Simulation summary

Compound, Symmetry, Case, Functional, Remark, Result, expt.
Cr5Fe, Cmmm, -, r2SCAN meta-GGA, -, plasma energy 2.35 eV; root mean square (RMS) electron velocity on the Fermi surface 3.89 ×10⁵ m/s; product of resistivity and mean free path 39.8 ×10⁻¹⁶ Ω m²; minimum unscreened plasma frequency 2.21 eV; maximum plasma energy ħω_p 2.46 eV; ρλ along the most favorable axis 34.3 ×10⁻¹⁶ Ω m², -
Cs3LiCd2F9, "P-3m1, No. 164", -, r2SCAN meta-GGA, -, net magnetization 0.07 μB/atom, -
Zr6AgAu, "I4/mmm, No. 139", -, r2SCAN meta-GGA, -, minimum zirconium–silver bond distance d_min 3.01 Å; minimum zirconium–gold bond distance d_min 3.01 Å; first-neighbor distance r(Zr–Zr) 3.15 Å, -
delta-CsPbI3, Pnma, -, r²SCAN+SOC, -, valence-band spin splitting 0.00 meV; linear-in-k valence-band spin-splitting parameter 0.00 eV Å; conduction-band spin splitting 0.00 meV; linear spin-splitting coefficient of the conduction band 0.00 eV Å, -
CrNi9Si2, "P4/mmm, No. 123", -, r2SCAN meta-GGA, -, interband imaginary permittivity ε″ at 3 eV 13; interband imaginary permittivity ε″ at 5 eV 6.9, -
Ba3AgTa2O9, "C2/m, No. 12", -, r2SCAN meta-GGA, -, energy above hull (E_hull) 22 meV/atom; E_coh 6.23 eV atom⁻¹; volumetric mass density 7.84 g/cc; E_form (SOC) -2.862 eV atom⁻¹, -
Zr2ON2, "P1, No. 1", "C_N, 1a position with (x, y, z) = (0.98, 1.0, 0.74)", r²SCAN with HSE06 band edges, -, "ZPL position for electron capture by a center of charge 0 1.59 eV; Franck–Condon shift for electron capture at charge 0 0.56 eV; ⟨ħω⟩ (e⁻ capture, initial q = 0) 59 meV; lower-bound estimate of the Huang–Rhys parameter S for electron trapping in charge state 0 9.5; configuration-coordinate crossing-point barrier for electron capture by the 0 charge state 0.48 eV; photoluminescence peak energy for radiative recombination of a conduction-band electron with the defect in charge state 0 1.03 eV", -
Sb2CrO2S3, I4/mmm, -, r2SCAN meta-GGA, -, net magnetization 0.34 μB/atom, -
C2H4CdIN5, "P2_1/c, No. 14", -, r²SCAN+rVV10, -, elastic constant C44 12.6 GPa; elastic constant C55 4.5 GPa; elastic constant C66 11.5 GPa; elastic constant C15 -0.1 GPa; elastic constant C25 -1.7 GPa; elastic constant C35 -0.6 GPa, -
Au2Ga2Al, "P6_3/mmc, No. 194", -, r2SCAN meta-GGA, -, unscreened Drude plasma energy 6.98 eV; lowest of the three principal unscreened plasma energies 5.24 eV; lowest plasmon frequency 12.05 eV; total solar absorptance of an opaque surface 31 %; light transmittance τv of a 10 nm layer 17 %; spectral extent of optical hyperbolicity 0.12 eV, -
Ta8Ni3Pt, "I4/m, No. 87", -, r2SCAN meta-GGA, -, volume 16.0 Å³/atom, -
C4H4Li2O6, "C222_1, No. 20", calculated at 300 K, r²SCAN+rVV10, -, CV/V 2.06 MJ/(m³ K), -
MgGa2SnAs4, "I-42m, No. 121", -, r²SCAN+rVV10, -, B/G ratio 1.94; longitudinal sound velocity 4.70 km s⁻¹; transverse elastic wave velocity vt 2.60 km s⁻¹; Debye sound velocity vD 2.90 km s⁻¹; Debye temperature 296 K; minimum lattice thermal conductivity κ_min 0.65 W/m-K, -
CoSi2(111) deposited on Ni2In3(0001), -, -, r²SCAN+rVV10, -, work per unit area to separate the interface into two free surfaces 2.05 J/m2; minimum atom–atom distance between film and substrate 2.45 Å; contact potential across the interface 0.85 eV, -
LaBiScAlO6, "R3, No. 146", -, DFT (PBEsol), -, volume 12.0 Å³/atom, -
cubic perovskite SrSiO3, -, -, HSE06 hybrid DFT, -, calculated bandgap energy 4.76 eV, -
Bi2CrS4, "C2/m, No. 12", -, r2SCAN meta-GGA, -, total DOS at the Fermi energy calculated with SOC 0.18 per eV per atom, -
K3TaF8, "P6_3mc, No. 186", -, r2SCAN meta-GGA, -, K-projected mean phonon frequency 131 cm⁻¹; Ta-projected mean phonon frequency 190 cm⁻¹; F-projected mean phonon frequency 299 cm⁻¹, -
La2O2(SO4), "I-42m, No. 121", -, r2SCAN meta-GGA, -, electron effective mass m* 3.20 m_e, -
Fe8Co2Ge, C2/m, -, r²SCAN+SOC, -, μ_orb of Co (spins ∥ b) 0.075 Bohr magnetons, -
Zn4O3S, I-42m, -, r2SCAN meta-GGA, -, max. EO coefficient rij 3.14 pm/V; maximum n³r 34.1 pm/V; largest electro-optic n³r normalised to the permittivity along the field 3.50 pm/V, -
Tl5Nb2Cl12, "C2/m, No. 12", -, r²SCAN+rVV10, -, formation energy per atom -1.35 eV atom⁻¹, -
Rh4AuGa3, "P4/mmm, No. 123", -, r2SCAN meta-GGA, -, interband imaginary permittivity ε″ at 0.5 eV 40; interband imaginary permittivity ε″ at 0.75 eV 35; interband imaginary permittivity ε″ at 1 eV 23; interband imaginary permittivity ε″ at 1.25 eV 22; interband imaginary permittivity ε″ at 1.5 eV 22; interband imaginary permittivity ε″ at 2 eV 21, -
I4/mcm W5Si3(101) on Fm-3m K2Se(111), -, -, r²SCAN+rVV10 with HSE06 band edges, this method failed a lab check: a barrier's change between two metals on one substrate, barrier height ΦBn 0.698 eV; barrier height ΦBp 2.26 eV, -
Ni2CuIn, "P4/mmm, No. 123", -, DFT (PBEsol), -, ρ × λ (directional average) 15.65 10⁻¹⁶ Ω m²; basal-plane resistivity scaling figure of merit (ρ0λ) 20.01 10⁻¹⁶ Ω m²; ρ0λ along c 10.90 10⁻¹⁶ Ω m²; ν (Hill average) 0.312; longitudinal wave velocity of the polycrystalline aggregate 5.206 km s⁻¹; vt (polycrystal) 2.721 km s⁻¹, -
CoPd12Cu6, "R-3, No. 148", -, r2SCAN meta-GGA, -, net magnetization 0.00 μB/atom, -
KSnSb, "P6_3mc, No. 186", -, r2SCAN meta-GGA, -, a-axis length 4.416 Å; cell length c 13.10 Å, "a = 4.35, c = 13.141 Å (diffraction)"
La7NBr12, "R-3, No. 148", -, r²SCAN+rVV10, -, density of states at the Fermi level 0.35 per eV per atom, -
Mg3Sn3Se4Te2, C2/m, -, DFT (PBEsol), -, volume 25.5 Å³/atom, -
Hf2ZrVN4, "Pmmm, No. 47", under 12 GPa, HSE06 hybrid DFT, -, calculated bandgap energy 0.00 eV, -
Sm2SiO4Te, Pbcm, -, r2SCAN meta-GGA, -, B/G ratio 2.04; longitudinal sound velocity 5.34 km s⁻¹; transverse elastic wave velocity vt 2.91 km s⁻¹; Debye sound velocity vD 3.24 km s⁻¹; Debye temperature 387 K; minimum lattice thermal conductivity κ_min 1.0 W/m-K, -
Pd5In2Ge, Pbam, -, r2SCAN meta-GGA, -, unscreened Drude plasma energy 4.35 eV; lowest of the three principal unscreened plasma energies 3.84 eV; −ε1/ε2 at 633 nm 0.35; total solar absorptance of an opaque surface 36 %; light transmittance τv of a 10 nm layer 32 %; spectral extent of optical hyperbolicity 0.00 eV, -